DFT (r2SCAN) predicts that SrYPd4In2 [P-6m2] has a formation energy per atom of -0.8 eV atom⁻¹.
DFT (r2SCAN) gives CaSeO3 (calcium selenite) [Pnma] (at 600 K) a cubic anharmonic force as a percentage of the harmonic force at classical thermal displacements of 23, a four-phonon percentage of the total scattering rate of heat-carrying phonons of 12 and a percentage of lattice thermal conductivity from wave-like tunnelling of 19.
DFT (r2SCAN) gives La3Pt3Ga8 [C2/m] an unscreened intraband plasma energy of 3.02 eV, a minimum unscreened plasma energy over polarizations of 2.33 eV, a lowest plasmon energy ħω_pl of 13.71 eV, a localized surface plasmon resonance quality factor −ε1/ε2 at 633 nm of 0.09, a solar absorptance of an opaque sample of 39 % and a daylight transmittance of a 10 nm film of 20 %.
r²SCAN+U gives Pb2CoWO6 [C2/m] a TN of 20 K, a mean-field ordering temperature of 27 K, a Curie–Weiss temperature of -28 K, a magnon bandwidth W of 4.7 meV and a maximum magnon velocity of 3.3 km/s. In the lab, Pb2CoWO6 (phase not stated) shows a Néel temperature of 9 K (approximate).
r²SCAN+rVV10 predicts that Cmcm InPO4(011) on I-42d ZnGeP2(100) has a work of interfacial separation of 1.09 J/m², a shortest distance across the interface of 2.09 Å and an interfacial dipole energy of 0.63 eV.
PBEsol+DMFT gives V3HgN2 [P6_3/mmc] a largest long-lived d-shell local moment in the paramagnetic state of 0.376 μB, a largest instantaneous d-shell moment m_inst of 1.906 μB and a quasiparticle mass enhancement of 1.456.
r²SCAN+U gives Ag4Co2F9 [C2/c] an electric field gradient Vzz at Co of 9.05 ×10²¹ V/m², a quadrupole asymmetry parameter for cobalt of 0.84, a magnitude of e²qQ/h at the Co site of 91.9 MHz and a frequency of the uppermost Co NQR line of 18.2 MHz.
DFT (r2SCAN) predicts that Np6PuO12 [R-3] has a magnetic moment on the plutonium atom of 4.10 μB.
DFT (PBEsol) predicts that MnAl6Ge2 [P-62m] has a second-order elastic constant C33 of 130.7 GPa, a second-order elastic constant C44 of 53.94 GPa, a ν (Hill average) of 0.270, a vL (polycrystal) of 6.178 km/s, a polycrystalline shear wave velocity of 3.466 km/s and a Debye temperature (elastic) of 458.2 K.
hybrid DFT (HSE06) predicts that V2OF5 [P1] has a largest sphere-integrated V moment magnitude of 1.49 μB and a largest sphere-integrated O moment magnitude of 0.17 μB.
HSE06+SOC gives holes in Zn3(BO3)(PO4) [Cm] a maximum PF/τ at room temperature of 14 ×10¹⁰ W/(m K² s), a maximum PF/τ at 600 K of 17 ×10¹⁰ W/(m K² s) and a maximum PF/τ at 900 K of 18 ×10¹⁰ W/(m K² s).
r²SCAN+rVV10 with HSE06 band edges gives Fm-3m Au(111) on P-4m2 CdZnTe2(100) [zincblende (110)] (remark: this method failed a lab check: a barrier's change between two metals on one substrate) an n-type Schottky barrier height of 0.868 eV and a p-type Schottky barrier height of 0.661 eV.
DFT (r2SCAN) predicts that CaPtGe [Imm2] (at 4.5 GPa) has a lowest ω_opt(Γ) (< 0 if imaginary) of 81.73 cm⁻¹.
DFT (LDA) gives PtZn2Sn [P63/mmc] (on the lattice of PtZn2Ge) (remark: doubtful: the k-mesh, or the interpolation on it, may be too coarse) a D(E) averaged from about 0.2 eV below to about 0.2 eV above EF of 0.227 states/eV per atom.
DFT (PBEsol) predicts that SnO2 (tin dioxide) [I-42d] has a shear modulus (VRH average) of 5.74 GPa, a polycrystalline Young's modulus (Hill) of 15.05 GPa, a second-order elastic constant C11 of 34.20 GPa, a second-order elastic constant C12 of 1.65 GPa and a second-order elastic constant C13 of 10.64 GPa. Experiment gives SnO2 (P42/mnm) a shear modulus of 98 GPa (polycrystal, ultrasonic) and a Young's modulus of 263 GPa (298 K).
r²SCAN+rVV10 gives Ba(OH)Cl·4H2O [P-1] a Bader partial charge averaged over Ba sites of 1.69 e, a Bader partial charge averaged over O sites of -1.28 e, a Bader partial charge averaged over H sites of 0.61 e and a Bader partial charge averaged over Cl sites of -0.78 e.
DFT (r2SCAN) gives D019 PuGa3 a ρ × λ (worst axis) of 32.2 ×10⁻¹⁶ Ω m².
r²SCAN+U+rVV10 gives Fe2CrCl8 [Cm] a valence band effective density of states Nv at room temperature of 6.1e+20 cm⁻³, an energy separation to the next valence band of the same spin of 0.84 eV and an absolute energy difference between the majority- and minority-spin VBMs of 0.63 eV.
r²SCAN shifted to the HSE06 gap predicts that KBiMo2O8 [P-3m1] has a threshold energy for direct absorption of 1 per micrometer of 4.64 eV, a theoretical absorption onset relative to the band gap of 0.07 eV, a threshold energy for direct absorption of 10 per micrometer of 4.67 eV, a direct absorption coefficient at 589 nm of 0.00 per μm and an ideal solar cell efficiency for a 0.5 μm thick absorber with direct absorption only of 0.0 %.
PBEsol ΔSCF, scaled to measurement predicts that LiGdOSe [P4/nmm] has an estimated position of the lowest-energy 4f–5d absorption of trivalent cerium of 2.89 eV.
DFT (r2SCAN) predicts that FePd4 [I4/m] has a formation energy per atom of -0.1 eV atom⁻¹.
DFT (r2SCAN) predicts that Mo5Sb4 [I4/m] has a ρ × λ (worst axis) of 33.0 ×10⁻¹⁶ Ω m².
DFT (r2SCAN) gives Ca5SeS4 [C2/m] a formation energy per atom of -2.4 eV atom⁻¹.
r²SCAN+SOC gives Cd2Sn2AsP3 [C2] (remark: The undoped crystal's own electrons and holes change the coefficient by 10 μV/K or more up to 10¹⁸ per cm³ at 900 K, and the second set's often at heavier doping and lower temperature too. Those values hang on the gap, and on giving electrons and holes the same relaxation time. r2SCAN usually makes a gap too narrow. HSE06 gives these bands a gap of 0.99 eV) a σ/τ in the direction of maximum conductivity at zero doping and T = 600 K of 0.0084 ×10¹⁸ per Ω m s, a σ/τ in the direction of maximum conductivity at zero doping and T = 900 K of 0.12 ×10¹⁸ per Ω m s, a second-highest principal conductivity over scattering time at 600 K without doping of 0.0077 ×10¹⁸ per Ω m s, a second-highest principal conductivity over scattering time at 900 K without doping of 0.11 ×10¹⁸ per Ω m s, an undoped σ/τ along the least conducting axis at 600 K of 0.0073 ×10¹⁸ per Ω m s and an undoped σ/τ along the least conducting axis at 900 K of 0.10 ×10¹⁸ per Ω m s.
r²SCAN+rVV10 with HSE06 band edges predicts that the cubic Mg2Sn(110)/rock-salt TbN(100) heterointerface, fit 2 (remark: 4f levels left out) has a band offset VBM(Mg2Sn) − VBM(TbN) of 1.08 eV and a band offset CBM(Mg2Sn) − CBM(TbN) of 0.396 eV.
r²SCAN+rVV10 with HSE06 band edges predicts that the monoclinic Y2Si2O7(010)/orthorhombic Au2O3(110) heterointerface has a band offset VBM(Y2Si2O7) − VBM(Au2O3) of -1.06 eV and a band offset CBM(Y2Si2O7) − CBM(Au2O3) of 3.06 eV.
hybrid DFT (HSE06) gives ordered Hg0.5Cd0.5Te [P3m1] a theoretical energy band gap of 0.6 eV.
hybrid DFT (HSE06) predicts that Ca2La2MgTi3O12 [P1] has a theoretical lowest direct bandgap of 3.83 eV.
DFT (PBEsol) gives a Bi_Ge center (5-fold site) in La3Pd4Ge4 [C2/m] (1 in 12) an energy of substitution of 0.8 eV.
hybrid DFT (HSE06) predicts that TlCaAl3Si5O16 [P-1] has a theoretical lowest direct bandgap of 5.83 eV.
DFT (r2SCAN) gives Ba6Y2PtRu3O18 [P3m1] an energy separation to the next valence band of the same spin of 0.03 eV.
r²SCAN+rVV10 gives Hg2CdS3 [Cc] a convex hull distance ΔE_hull of 32 meV atom⁻¹, a cohesive energy Ec of 2.40 eV atom⁻¹, a ρ_calc of 6.64 g cm⁻³ and a DFT+SOC formation energy of -0.398 eV atom⁻¹.